Computed values

With r²SCAN, we obtain for Sc₂O₃ [No. 167] a theoretical density of 3.93 g/cm^3, an E_compound − E_competing phases of 38 meV per atom and an E_coh per atom of 7.12 eV/atom. When Sc2O3 (Ia-3) is measured, the cohesive energy is 7.07 eV per atom (heats of formation). When Sc2O3 (cubic, Ia-3) is measured, the density is 3860 kg/m³. With LDA, we obtain for Ge substituting for Al (next to 3 Ag, 5 Al and 5 Cu) in AgCu2Al5 [Cm] (1 in 15) (remark: doubtful: it includes the strain energy of another functional's geometry) a ΔE_sub of 0.69 eV. Calculations on electrons in BaTeF6 [Fdd2] with r2SCAN with spin–orbit coupling (remark: The electrons are so heavy that they may hop rather than move in bands, which the calculation assumes) yield a maximum S²σ/τ at 300 K of 4.4 ×10¹⁰ W/(m K² s), a maximum S²σ/τ at 600 K of 5.3 ×10¹⁰ W/(m K² s) and a maximum S²σ/τ at 900 K of 5.1 ×10¹⁰ W/(m K² s). Calculations on ordered Ga₀.₆In₀.₄P₀.₈Sb₀.₂ [No. 44] with LDA yield an average volume per atom of 23.2 Å3/atom. With r2SCAN+U, we obtain for KUBr₅ [No. 15] a formation energy of -1.72 eV/atom. With PBEsol, we obtain for Li₂GeSe₃ [No. 44] (remark: without LO-TO splitting) a top zone-centre optical mode of 365 cm⁻¹. With r²SCAN, we obtain for Y₂MoO₆ [No. 136] a pressure coefficient of the band gap dE_g/dP of 15.6 meV/GPa, a calculated bandgap volume deformation potential α_V of -2.65 eV, a calculated rate of change of the minimum vertical gap with the natural logarithm of volume of -2.65 eV and a bulk modulus of 170 GPa. With r²SCAN, we obtain for Y₃NiGa₃Sn₂ [No. 189] an EFG tensor eigenvalue V_zz for Y of -0.93 ×10²¹ V/m², a η_Q(Y) of 0.78, an EFG tensor eigenvalue V_zz for Ni of 0.47 ×10²¹ V/m², a η_Q(Ni) of 0.00, an unsigned quadrupole coupling constant (QCC) of Ni of 1.83 MHz and a frequency of the uppermost Ni NQR line of 0.914 MHz. Calculations on BaCa₂In₆O₁₂ [No. 174] with r²SCAN yield a formation energy of -2.24 eV/atom. With r²SCAN, we obtain for LiMgAuSn [No. 216] an interband contribution to ε_2 at 0.5 eV of 10, an interband contribution to ε_2 at 0.75 eV of 15, an interband contribution to ε_2 at 1 eV of 27, an interband contribution to ε_2 at 1.25 eV of 22, an interband contribution to ε_2 at 1.5 eV of 23 and an interband contribution to ε_2 at 2 eV of 25. With r2SCAN+U, we obtain for Ba₈Fe₈O₂₁ [No. 1] a modulus of rigidity (G) of 51.1 GPa, a Young's modulus (Y) of 131 GPa, a Poisson ratio of 0.29, a theoretical density of 5.87 g/cm^3, a bulk modulus of 102 GPa and an elastic anisotropy index Aᵁ of 1.0. With rVV10, we obtain for C₆N₆O₃ [No. 4] (+1.5% (001) biaxial strain) an energy relative to the unstrained structure of 0.228 meV per atom and an average in-plane normal stress (+ tensile, − compressive) of 0.188 GPa. With PET-MAD-S 1.6 (machine-learned potential), we obtain for ordered Mg₀.₅Zn₁.₅YSi₂ [No. 69] (remark: doubtful: the cell and its end members may not have kept one structure) a ΔH_mix relative to Mg₂YSi₂ (P4/mmm) and Zn₂YSi₂ (P4/mmm) of -2.022 meV per atom. Calculations on C₆H₄Cl₂CoN₂ [No. 62] with r2SCAN+rVV10 (remark: elastically unstable) yield a theoretical density of 1.93 g/cm^3. With r²SCAN, we obtain for Ti₄MnPd [No. 123] a Re ε_r at 633 nm wavelength of -3.6 and an ε″(633 nm) of 20. With PBEsol, we obtain for PbGe₉ [No. 119] (+1% (100) biaxial strain) an average volume per atom of 24.7 Å3/atom. Calculations on Nb₂Co₃Ir₃ [No. 6] with r²SCAN yield a largest sphere-integrated spin magnetic moment of 1.55 μB. Calculations on antiperovskite La3InN [Pm-3m] (+1.5% biaxial strain in the (001) plane) with AM05 (remark: without LO-TO splitting) yield a top zone-centre optical mode of 335 cm⁻¹. With r2SCAN+D4+SOC, we obtain for Zn4STe3 [I-42m] an electron band mass of 0.14 m_0. With r²SCAN, we obtain for MgAlY₆C₂ [No. 123] (periodic 2/2 multilayer) a density of states within about 0.4 eV of the Fermi energy of 0.609 states/eV per atom. With r2SCAN with spin–orbit coupling, we obtain for MnRu₃ [No. 194] a magnetocrystalline anisotropy energy per unit volume of -0.54 MJ/m³, an E_MCA of -0.18 meV per magnetic atom and a spin magnetization of 0.25 T. Calculations on the (010) surface of GaAl3BAs5 [Imm2] (7.7 Å film) with LDA (remark: doubtful: it includes the strain energy of another functional's geometry) yield a surface formation energy of 0.89 J m-2. With r²SCAN, we obtain for Mg₄PdPt₂ [No. 166] an unscreened Drude plasma energy of 5.49 eV, a minimum unscreened plasma energy over polarizations of 5.02 eV, a lowest bulk plasmon energy of 7.05 eV, a −Re(ε)/Im(ε) at a wavelength of 633 nm of 0.83, a solar absorptance at zero transmittance of 29 % and a light transmittance τ_v of a 10 nm layer of 30 %. Calculations on p-type transport in InSnSe₃ [No. 2] with r2SCAN with spin–orbit coupling (remark: The undoped crystal's own electrons and holes change the coefficient by 10 μV/K or more up to 10²¹ per cm³ at 300 K, up to 10²¹ at 600 K and up to 10²¹ at 900 K, and the second set's often at heavier doping and lower temperature too. Those values, of which some even have their sign reversed, hang on the overlap, and on giving electrons and holes the same relaxation time. r2SCAN can close a real gap. HSE06 gives these bands no gap) yield a thermoelectric power (TEP) at 600 K with doping of 1e+18 per cubic centimetre of 1 μV/K, a thermoelectric power (TEP) at 600 K with doping of 1e+19 per cubic centimetre of 1 μV/K, a thermoelectric power (TEP) at 600 K with doping of 1e+20 per cubic centimetre of 1 μV/K and a thermoelectric power (TEP) at 600 K with doping of 1e+21 per cubic centimetre of -2 μV/K. Calculations on Hf₃Pt in contact with a-SiO₂ with r²SCAN (remark: a learned potential made the glass) yield an effective work function (EWF) of 3.698 eV, an electrode work function (WF) after interface cleavage of 3.529 eV and an unrelaxed work of adhesion of 2.971 J m-2. Calculations on ZrPdIn [No. 194] with HSE06 yield a density of states within about 0.2 eV of the Fermi energy of 0.464 states/eV per atom, a modulus of rigidity (Hill average) of 40.71 GPa, a Young's modulus (Voigt–Reuss–Hill average) of 110.2 GPa, a VRH Poisson's ratio of 0.353, a longitudinal sound velocity v_l (polycrystalline) of 4.421 km s⁻¹ and a v_t (polycrystal) of 2.109 km s⁻¹. Calculations on a N dopant on an O site in CaGeO₃ wollastonite (site multiplicity 2, Wyckoff letter i, coordinates 0.26, 0.32, 0.27) with r2SCAN with HSE06 band edges yield a full width at half maximum of the emission band at 300 K for hole capture at charge -1 of 0.68 eV. With r²SCAN, we obtain for Y₄MgRuZn₂ [No. 166] a Re ε_r at 633 nm wavelength of 1.8 and an ε″(633 nm) of 17. Calculations on Zr₄GaN₂S [No. 187] with LDA yield a formation energy of -1.87 eV/atom. Calculations on P42/nmc HfO2(001) on Fd-3m Ge(100) with r2SCAN+rVV10 yield a work of separation W_sep of 0.821 J m-2, a shortest nearest-neighbour distance across the interface of 1.94 Å and an interface dipole barrier of -0.139 eV. Calculations on p-type transport in chalcopyrite Ga₀.₅Al₀.₅P with HSE06 with spin–orbit coupling yield a thermoelectric power (TEP) at 300 K with doping of 1e+18 per cubic centimetre of 544 μV/K, a thermoelectric power (TEP) at 300 K with doping of 1e+19 per cubic centimetre of 349 μV/K, a thermoelectric power (TEP) at 300 K with doping of 1e+20 per cubic centimetre of 175 μV/K and a thermoelectric power (TEP) at 300 K with doping of 1e+21 per cubic centimetre of 50 μV/K. With HSE06, we obtain for Mn₃Ge [No. 194] a density of states within about 0.2 eV of the Fermi energy of 0.348 states/eV per atom, an electron spin polarization in an energy window around E_F of -7.21 % and a highest spin magnetic moment among all atomic sites of 3.360 μB. Measurements on it find an ordered moment of 2.5 μB (for Mn, roughly, at 100 K, by neutron diffraction, on a powder).